| Formula | Symmetry | Case | Method | Result | experimental value |
|---|---|---|---|---|---|
| Al3FeO6 | Cm | - | DFT (r2SCAN) | largest atomic magnetic moment 3.79 μB; magnetisation μ_0M 0.00 T; energy of the lowest non-ferromagnetic order relative to the ferromagnetic state -86.3 meV per magnetic atom | - |
| cubic antiperovskite Mg3PN | - | - | DFT (r2SCAN) | ρ_calc 2.72 g cm⁻³; energy relative to the most stable decomposition products 11 meV per atom | - |
| ThRhGe3 | I4mm | - | r2SCAN+rVV10 | ρ_calc 9.56 g cm⁻³; energy relative to the most stable decomposition products 23 meV per atom; cohesive energy E_c 5.59 eV atom⁻¹; total DOS at the Fermi energy 0.29 per eV per atom | - |
| MoNbTaC2 | R3m | - | DFT (r2SCAN) | density of states within about 0.2 eV of the Fermi energy 0.496 states/eV per atom; modulus of rigidity (Hill average) 148.5 GPa; VRH Young's modulus 379.5 GPa; elastic tensor component C11 496.9 GPa; elastic tensor component C12 142.3 GPa; elastic tensor component C13 201.6 GPa | - |
| Rb3CoF6 | Immm | - | r2SCAN+U | mean atomic volume 18.5 Å³ per atom | - |
| Lu2Se3 | Cmcm | - | DFT (r2SCAN) | total magnetic moment per atom 0.00 μB per atom | - |
| Fe4Nb4Sb3As | P-43m | - | DFT (PBEsol) | v_L (polycrystal) 5.965 km/s; aggregate shear-wave velocity V_S 3.226 km/s; θ_D from the mean sound velocity 421.0 K | - |
| Li3K2AsTe | R-3m | - | hybrid DFT (HSE06) | theoretical bandgap 0.54 eV | - |
| WSCl4 | I4 | - | r2SCAN+rVV10 | total magnetic moment per atom 0.00 μB per atom | - |
| Rh2AgRu | P3m1 | in the RuAgCu2 lattice | DFT (PBE) | density of states within about 0.2 eV of the Fermi energy 1.329 states/eV per atom; Fermi-surface average of v_F 3.063 10⁵ m/s | - |
| SrGeO3 | P63/mmc | - | DFT (r2SCAN) | optical permittivity ε_opt 3.74; lowest optical phonon frequency at Γ -52 cm-1; max. Gamma-point phonon frequency (incl. LO/TO splitting) 826 cm-1 | - |
| CaCd3Ge4P8 | P-4 | - | a learned potential, quasi-harmonic to first order, on a structure that the potential relaxed and DFT didn't | thermal expansion coefficient along the c axis at 300 K from a machine-learned potential -11.2 10⁻⁶/K | - |
| BeLiNaF4 | P-3m1 | - | GW (G0W0 from r2SCAN) | theoretical bandgap 12.58 eV | - |
| zinc-blende InP | F-43m | +1.5% biaxial strain in the (111) plane | GFN1-xTB (tight binding) | mean atomic volume 27.1 Å³ per atom | unstrained InP (F-43m): volume = 25.03 Å³/atom (diffraction) |
| Li13Co6RuO20 | P1 | - | r2SCAN+U | energy relative to the most stable decomposition products 43 meV per atom | - |
| Lu2TiO5 | Pnma | - | DFT (r2SCAN) | ρ_calc 7.76 g cm⁻³; energy relative to the most stable decomposition products -4 meV per atom; cohesive energy E_c 7.14 eV atom⁻¹ | - |